Calculated properties

HSE06 predicts that Cs2Pt (P63/mmc) has a calculated minimum vertical gap between the valence and conduction bands of 2.59 eV, a calculated band gap with SOC of 2.18 eV and a calculated minimum direct band gap with spin-orbit coupling of 2.23 eV. HSE06 gives Fe2I5Br (P1) a calculated minimum vertical gap between the valence and conduction bands of 2.02 eV and a calculated band gap with SOC of 1.73 eV. HSE06 gives Al2SiSe (R32, rhombohedral) a calculated minimum vertical gap between the valence and conduction bands of 1.58 eV, a calculated band gap with SOC of 1.55 eV, a volumetric mass density of 2.30 g cm⁻³ and a decomposition energy ΔE_d (compound minus competing phases) of 220 meV atom⁻¹. HSE06 predicts that BaTmPuO6 (P-31c, trigonal) (remark: 4f levels left out) has a calculated minimum vertical gap between the valence and conduction bands of 3.24 eV. r2SCAN0 gives Ba2Ge3O8 (P21/c, monoclinic) a calculated minimum vertical gap between the valence and conduction bands of 6.24 eV, a volumetric mass density of 4.73 g cm⁻³ and a decomposition energy ΔE_d (compound minus competing phases) of 20 meV atom⁻¹. HSE06 predicts that CsRbK4Bi2 (P-6m2, hexagonal) has a calculated minimum vertical gap between the valence and conduction bands of 0.35 eV and a calculated band gap with SOC of 0.00 eV. r2SCAN+rVV10 gives Tl2CdGeS4 (I-42m, tetragonal) a calculated minimum vertical gap between the valence and conduction bands of 1.19 eV and a calculated band gap with SOC of 0.97 eV. r2SCAN+rVV10 gives C12H25Cl3CuN4 (R3, rhombohedral) a calculated minimum vertical gap between the valence and conduction bands of 1.50 eV. r²SCAN gives SrCaCd2O4 (Cmmm, orthorhombic) a calculated minimum vertical gap between the valence and conduction bands of 0.79 eV. HSE06 gives AmMgH4 (Cmc21, orthorhombic) a calculated minimum vertical gap between the valence and conduction bands of 0.98 eV. HSE06 gives KLi2AsBr6 (R-3, rhombohedral) a calculated minimum vertical gap between the valence and conduction bands of 4.08 eV and a calculated band gap with SOC of 3.89 eV. HSE06 predicts that Lu2O2Se (P-3m1) has a calculated minimum vertical gap between the valence and conduction bands of 3.14 eV and a calculated band gap with SOC of 2.89 eV. optB86b-vdW predicts that ScSI (Pmmn, orthorhombic) has a calculated minimum vertical gap between the valence and conduction bands of 1.63 eV. r²SCAN gives La3AmZr4O14 (R-3m, rhombohedral) a calculated minimum vertical gap between the valence and conduction bands of 0.90 eV and a calculated band gap with SOC of 0.76 eV. HSE06 predicts that Be4P2S (I-4m2, tetragonal) has a calculated minimum vertical gap between the valence and conduction bands of 2.23 eV. HSE06 gives Ta2FeRuAs2 (Pm, monoclinic) a calculated minimum vertical gap between the valence and conduction bands of 1.34 eV, a calculated band gap with SOC of 1.34 eV and a calculated minimum direct band gap with spin-orbit coupling of 1.34 eV. HSE06 gives Na2Mn(NH2)4 (P21/c) a calculated minimum vertical gap between the valence and conduction bands of 2.94 eV. HSE06 gives NaPb2IO6 (Fm-3m) a calculated minimum vertical gap between the valence and conduction bands of 4.27 eV, a calculated band gap with SOC of 3.86 eV and a calculated minimum direct band gap with spin-orbit coupling of 3.86 eV. HSE06 gives Be3(AsO4)2 (C2/c) a calculated minimum vertical gap between the valence and conduction bands of 6.54 eV and a calculated band gap with SOC of 6.43 eV. In the lab, Ga4SnS7 (Pc) shows a band gap of 3.1 eV. G0W0@HSE06 predicts that Ga4SnS7 (Pc) (on the r2SCAN structure) has a calculated minimum vertical gap between the valence and conduction bands of 4.18 eV. HSE06 gives CaFeF6 (P-1) a calculated minimum vertical gap between the valence and conduction bands of 2.29 eV. HSE06 predicts that RbKSiO3 (C2/m, monoclinic) has a calculated minimum vertical gap between the valence and conduction bands of 5.87 eV. HSE06 gives CsRbSiSeS2 (C2/m) a calculated minimum vertical gap between the valence and conduction bands of 3.74 eV and a calculated band gap with SOC of 3.63 eV. HSE06 gives NaCuCdF6 (P-31c, trigonal) a calculated minimum vertical gap between the valence and conduction bands of 4.09 eV. HSE06 predicts that NaTl2USe4 (P2/m, monoclinic) has a calculated minimum vertical gap between the valence and conduction bands of 1.33 eV. HSE06 gives BaTi4O9 (Pmmn, orthorhombic) a calculated minimum vertical gap between the valence and conduction bands of 4.68 eV. HSE06 predicts that Ba3As2S8 (R-3m) has a calculated minimum vertical gap between the valence and conduction bands of 1.91 eV and a calculated band gap with SOC of 1.91 eV. HSE06 gives MgSnAsP (Cc, monoclinic) a calculated minimum vertical gap between the valence and conduction bands of 1.69 eV, a calculated band gap with SOC of 1.65 eV and a calculated minimum direct band gap with spin-orbit coupling of 1.65 eV. r2SCAN+U gives Ni2FePaO6 (R3, rhombohedral) a calculated minimum vertical gap between the valence and conduction bands of 2.60 eV and a calculated band gap with SOC of 2.33 eV. HSE06 gives BiAsO4 (C2/c, monoclinic) a calculated minimum vertical gap between the valence and conduction bands of 4.08 eV. As measured, KIO3 (P1) has an optical gap of 4.02 eV (single crystal, 298 K, optical absorption edge). PBE0 gives rhombohedral KIO3 (R3m) a calculated minimum vertical gap between the valence and conduction bands of 4.66 eV. HSE06 gives Fe2TcBr8 (C2/m) a calculated minimum vertical gap between the valence and conduction bands of 1.73 eV.